When Ba2Cr2Ti4O13 [C2/m] is calculated with r²SCAN+U shifted to the HSE06 gap, the long-wavelength limit of the optical refractive index n$_{∞}$ is 2.12, the ε$_{inf}$ is 4.50, the refractive index at 589 nm is 2.18, the long-wavelength birefringence is 0.119, the birefringence at 589 nm is 0.132 and the Abbe number (ν$_{d}$) is 25.
We ran r²SCAN+U shifted to the HSE06 gap on CoF2 [Fm-3m] and found that its long-wavelength limit of the optical refractive index n$_{∞}$ is 1.62, its ε$_{inf}$ is 2.61, its refractive index at 589 nm is 1.63, its Abbe number (ν$_{d}$) is 61, its direct absorption onset at α = 1 μm⁻¹ is 5.85 eV and its calculated optical absorption onset relative to E$_{g}$ is 0.19 eV. Experimentally, CoF2 (P42/mnm) has a refractive index of 1.524 (at 589 nm, middle principal value). Experimentally, CoF2 (rutile, P42/mnm) has an electronic permittivity of 2.25 (single crystal, in the basal plane, 300 K, infrared reflectivity).
When Cs2Rb3Br3F2 [I4/mmm] is calculated with r²SCAN+rVV10 shifted to the HSE06 gap, the long-wavelength limit of the optical refractive index n$_{∞}$ is 1.56, the ε$_{inf}$ is 2.44, the refractive index at 589 nm is 1.58, the long-wavelength birefringence is 0.004, the birefringence at 589 nm is 0.005 and the Abbe number (ν$_{d}$) is 40.
We ran r²SCAN shifted to the HSE06 gap on cesium scandium double molybdate [P$\bar{3}$m1, no. 164] and found that its long-wavelength limit of the optical refractive index n$_{∞}$ is 1.81, its ε$_{inf}$ is 3.27, its refractive index at 589 nm is 1.85, its long-wavelength birefringence is 0.026, its birefringence at 589 nm is 0.026 and its Abbe number (ν$_{d}$) is 29.
When Cu$_{2}$BiTlCl$_{6}$ [R$\bar{3}$, no. 148] is calculated with r²SCAN shifted to the HSE06 gap + SOC, the long-wavelength limit of the optical refractive index n$_{∞}$ is 2.11, the ε$_{inf}$ is 4.44, the refractive index at 589 nm is 2.33, the long-wavelength birefringence is 0.209, the birefringence at 589 nm is 0.329 and the direct absorption onset at α = 1 μm⁻¹ is 2.54 eV.
When PdHgCuO$_{4}$ [Imma, no. 74] is calculated with r²SCAN shifted to the HSE06 gap, the long-wavelength limit of the optical refractive index n$_{∞}$ is 2.73, the ε$_{inf}$ is 7.47, the refractive index at 589 nm is 3.12, the long-wavelength birefringence is 0.156, the birefringence at 589 nm is 0.203 and the direct absorption onset at α = 1 μm⁻¹ is 2.33 eV.
We ran r²SCAN shifted to the HSE06 gap on RaAl$_{2}$O$_{7}$B$_{2}$ [R32, no. 155] and found that its long-wavelength limit of the optical refractive index n$_{∞}$ is 1.54, its ε$_{inf}$ is 2.38, its refractive index at 589 nm is 1.56, its long-wavelength birefringence is 0.045, its birefringence at 589 nm is 0.047 and its Abbe number (ν$_{d}$) is 71.
We ran r²SCAN+U shifted to the HSE06 gap on VLi$_{2}$OF$_{4}$ [Cc, no. 9] and found that its long-wavelength limit of the optical refractive index n$_{∞}$ is 1.63, its ε$_{inf}$ is 2.67, its refractive index at 589 nm is 1.66, its long-wavelength birefringence is 0.236, its birefringence at 589 nm is 0.258 and its Abbe number (ν$_{d}$) is 40.
We ran r²SCAN shifted to the HSE06 gap on V$_{3}$BiBa$_{2}$O$_{11}$ [P2$_{1}$/c, no. 14] and found that its long-wavelength limit of the optical refractive index n$_{∞}$ is 2.04, its ε$_{inf}$ is 4.18, its refractive index at 589 nm is 2.10, its long-wavelength birefringence is 0.072, its birefringence at 589 nm is 0.084 and its Abbe number (ν$_{d}$) is 24.
We ran r²SCAN shifted to the HSE06 gap on Y3ONS2 [C2/m] and found that its long-wavelength limit of the optical refractive index n$_{∞}$ is 2.30, its ε$_{inf}$ is 5.28, its refractive index at 589 nm is 2.39, its long-wavelength birefringence is 0.029, its birefringence at 589 nm is 0.034 and its Abbe number (ν$_{d}$) is 18.
We ran r²SCAN+U shifted to the HSE06 gap on FeMg$_{7}$Si$_{4}$O$_{16}$ [P$\bar{1}$, no. 2] and found that its long-wavelength limit of the optical refractive index n$_{∞}$ is 1.66, its ε$_{inf}$ is 2.77, its refractive index at 589 nm is 1.68, its long-wavelength birefringence is 0.029, its birefringence at 589 nm is 0.030 and its Abbe number (ν$_{d}$) is 66. In the lab, Mg1.750Fe0.250SiO4 (alloy, olivine, Pnma) shows a refractive index of 1.6921 (single crystal, at 589 nm, greatest principal value, natural crystal, Fe includes minor Mn, Abbe crystal refractometer).
When Cd$_{2}$RaRb$_{2}$O$_{4}$ [C2/m, no. 12] is calculated with r²SCAN shifted to the HSE06 gap, the long-wavelength limit of the optical refractive index n$_{∞}$ is 1.88, the ε$_{inf}$ is 3.52, the refractive index at 589 nm is 1.95, the long-wavelength birefringence is 0.168, the birefringence at 589 nm is 0.193 and the direct absorption onset at α = 1 μm⁻¹ is 2.71 eV.
When Tl3PmY2S6 [C2/m] is calculated with r²SCAN+rVV10 shifted to the HSE06 gap, the long-wavelength limit of the optical refractive index n$_{∞}$ is 2.58, the ε$_{inf}$ is 6.65, the refractive index at 589 nm is 2.76, the long-wavelength birefringence is 0.070, the birefringence at 589 nm is 0.090 and the direct absorption onset at α = 1 μm⁻¹ is 3.14 eV.
We ran r²SCAN shifted to the HSE06 gap on lithium cesium molybdate [P6$_{3}$, no. 173] and found that its long-wavelength limit of the optical refractive index n$_{∞}$ is 1.74, its ε$_{inf}$ is 3.04, its refractive index at 589 nm is 1.77, its long-wavelength birefringence is 0.002, its birefringence at 589 nm is 0.002 and its Abbe number (ν$_{d}$) is 35. Experimentally, CsLiMoO4 (cubic, point group -43m, F-43m) has an electronic permittivity of 2.468 (single crystal, prism coupling with Sellmeier fit).
We ran r²SCAN shifted to the HSE06 gap on TbGdO$_{2}$Se [P3m1, no. 156] and found that its long-wavelength limit of the optical refractive index n$_{∞}$ is 2.25, its ε$_{inf}$ is 5.08, its refractive index at 589 nm is 2.33, its long-wavelength birefringence is 0.038, its birefringence at 589 nm is 0.040 and its Abbe number (ν$_{d}$) is 24.
When FeLiP$_{3}$O$_{9}$ [P2$_{1}$2$_{1}$2$_{1}$, no. 19] is calculated with r²SCAN+U shifted to the HSE06 gap, the long-wavelength limit of the optical refractive index n$_{∞}$ is 1.64, the ε$_{inf}$ is 2.69, the refractive index at 589 nm is 1.65, the long-wavelength birefringence is 0.004, the birefringence at 589 nm is 0.004 and the Abbe number (ν$_{d}$) is 71.
We ran r²SCAN shifted to the HSE06 gap on RuP$_{3}$ [P$\bar{1}$, no. 2] and found that its long-wavelength limit of the optical refractive index n$_{∞}$ is 3.67, its ε$_{inf}$ is 13.5, its refractive index at 589 nm is 4.20, its long-wavelength birefringence is 0.159, its birefringence at 589 nm is 0.323 and its direct absorption onset at α = 1 μm⁻¹ is 2.22 eV.
We ran r²SCAN+rVV10 shifted to the HSE06 gap on C$_{12}$H$_{14}$N$_{2}$O$_{7}$S [P$\bar{1}$, no. 2] and found that its long-wavelength limit of the optical refractive index n$_{∞}$ is 1.76, its ε$_{inf}$ is 3.10, its refractive index at 589 nm is 1.81, its long-wavelength birefringence is 0.395, its birefringence at 589 nm is 0.458 and its Abbe number (ν$_{d}$) is 18.
We ran r²SCAN+rVV10 shifted to the HSE06 gap on CdH$_{2}$SeBr$_{2}$ [Cmc2$_{1}$, no. 36] and found that its long-wavelength limit of the optical refractive index n$_{∞}$ is 1.96, its ε$_{inf}$ is 3.86, its refractive index at 589 nm is 2.02, its long-wavelength birefringence is 0.089, its birefringence at 589 nm is 0.095 and its Abbe number (ν$_{d}$) is 23.
When Zn2P2O7 [C2] is calculated with r²SCAN shifted to the HSE06 gap, the long-wavelength limit of the optical refractive index n$_{∞}$ is 1.55, the ε$_{inf}$ is 2.42, the refractive index at 589 nm is 1.57, the long-wavelength birefringence is 0.010, the birefringence at 589 nm is 0.010 and the Abbe number (ν$_{d}$) is 70.
When SnNaP [P6$_{3}$mc, no. 186] is calculated with r²SCAN+rVV10 shifted to the HSE06 gap, the long-wavelength limit of the optical refractive index n$_{∞}$ is 3.07, the ε$_{inf}$ is 9.39, the refractive index at 589 nm is 3.75, the long-wavelength birefringence is 0.345, the birefringence at 589 nm is 0.392 and the direct absorption onset at α = 1 μm⁻¹ is 1.93 eV.
When Cs2PaNp3O12 [P-1] is calculated with r²SCAN shifted to the HSE06 gap, the long-wavelength limit of the optical refractive index n$_{∞}$ is 1.96, the ε$_{inf}$ is 3.85, the refractive index at 589 nm is 2.02, the long-wavelength birefringence is 0.016, the birefringence at 589 nm is 0.026 and the Abbe number (ν$_{d}$) is 22.
When K$_{2}$FrH$_{3}$ [P$\bar{3}$m1, no. 164] is calculated with r²SCAN+rVV10 shifted to the HSE06 gap, the long-wavelength limit of the optical refractive index n$_{∞}$ is 1.70, the ε$_{inf}$ is 2.87, the refractive index at 589 nm is 1.76, the long-wavelength birefringence is 0.007, the birefringence at 589 nm is 0.011 and the Abbe number (ν$_{d}$) is 14.
We ran r²SCAN shifted to the HSE06 gap on Ag$_{2}$ErDyO$_{4}$ [P$\bar{3}$m1, no. 164] and found that its long-wavelength limit of the optical refractive index n$_{∞}$ is 2.07, its ε$_{inf}$ is 4.28, its refractive index at 589 nm is 2.14, its long-wavelength birefringence is 0.072, its birefringence at 589 nm is 0.092 and its Abbe number (ν$_{d}$) is 22.